B2NiTa2 (space group Immm) was studied in r2SCAN meta-GGA, where its formation energy from the elements equals -0.73 eV atom⁻¹.
Li8O3Te (space group Pm-3m) was studied in PET-MAD-S 1.6 (machine-learned potential), where its maximum zone-centre phonon frequency ω_max of the modelled cell equals 725.1 cm-1.
Li2MnSeTe (space group I212121) was studied in r2SCAN meta-GGA, where its formation energy with respect to competing phases equals 35 meV/atom.
Within r2SCAN+rVV10, BaCr2Sb2 (space group I4/mmm) is found to have a calculated density of 6.06 g/cm³, a formation energy with respect to competing phases of 49 meV/atom, a cohesive energy (E_coh) of 3.57 eV atom⁻¹ and a density of states at the Fermi level of 0.52 per eV per atom.
NaOH·H2O (space group Cc) was studied in r2SCAN meta-GGA, where its optical dielectric constant equals 2.15, its lowest optical phonon frequency at Γ equals 128 cm-1, its highest zone-centre phonon wavenumber with the longitudinal-optical (LO) correction equals 3762 cm-1 and its mean infrared-active phonon frequency equals 234 cm-1.
Within PBE+D3(BJ), GeSiC2 (space group P-6m2) is found to have an incompressibility of 87 GPa.
Within r2SCAN meta-GGA, InLiPbYb (space group Pmmm) (spin polarisation off) is found to have a formation energy from the elements of -0.48 eV atom⁻¹.
Ag2Br4Sr (space group I4/mmm) was studied in r2SCAN meta-GGA, where its mean atomic volume equals 29.3 Å³ per atom.
Within DFT (PBEsol), Al2N4ScY (space group R3m) is found to have a formation energy from the elements of -1.52 eV atom⁻¹.
In the lab, NaO2Rh (R-3m) shows a = 3.097, c = 15.527 Å (diffraction). O3-NaO2Rh (space group R-3m) was studied in DFT (PBEsol), where its calculated density equals 6.089 g/cm³, its average nearest-neighbor distance equals 2.141 angstrom, its length of lattice vector a equals 3.126 angstrom, its unit-cell parameter c equals 15.27 angstrom and its mean distance between the rhodium site and the 6 closest atoms equals 2.063 angstrom.
In experiments on CW (P-6m2) at ambient pressure, the resistivity is 19.2 μΩ cm (printed as conductivity). In experiments on CW (CW type, P-6m2) at ambient pressure, the resistivity is 19.2 μΩ cm. Within DFT (PBEsol), hexagonal CW (space group P-6m2) (at 7.5 GPa) is found to have a lowest zone-centre optic mode frequency (negative when imaginary) of 614.9 cm-1, a phonon-limited basal-plane resistivity at 300 K of 10.08 uOhm cm, a phonon-limited electrical resistivity ρ_c at 300 K of 10.27 uOhm cm, an electron-phonon coupling strength λ of 0.151 and a mean free path of electrons at 300 K of 26.74 nm.
BeBrI (space group Pmc21) was studied in rev-vdW-DF2, where its mean atomic volume equals 27.7 Å³ per atom.
A two-dimensional crystal of CdCl2 (space group R-3m) (layer number N = 1) was studied in PET-OMAD-S+D3(BJ) (machine-learned potential), where its cleavage energy equals 0.28 J/m2.
AgCdSe2Tl (space group P2/m) was studied in PBEsol, quasi-harmonic to first order, where its α_L (directional mean, 300 K, PBEsol) equals 25.8 ppm/K, its PBEsol Grüneisen parameter γ at 300 K equals 1.92 and its (∂P/∂T)_V at 300 K from PBEsol equals 3.02 MPa/K.
Mg6N2PSb (space group P4/mmm) (temperature: 300, carriers: holes, doping: 19) was studied in AMSET in r2SCAN, where its p-type carrier mobility at 300 K computed with AMSET equals 106 cm² V⁻¹ s⁻¹, its Seebeck coefficient calculated with AMSET at 300 K and a hole concentration of 10¹⁹ cm⁻³ equals 167 μV/K and its p-type PF_max (AMSET, 300 K) equals 7.3 μW/(cm K²).
Within rev-vdW-DF2, GaAlO3 (space group R3m) (+1.5% biaxial strain in the (0001) plane) is found to have an elastic strain energy of 0.986 meV/atom.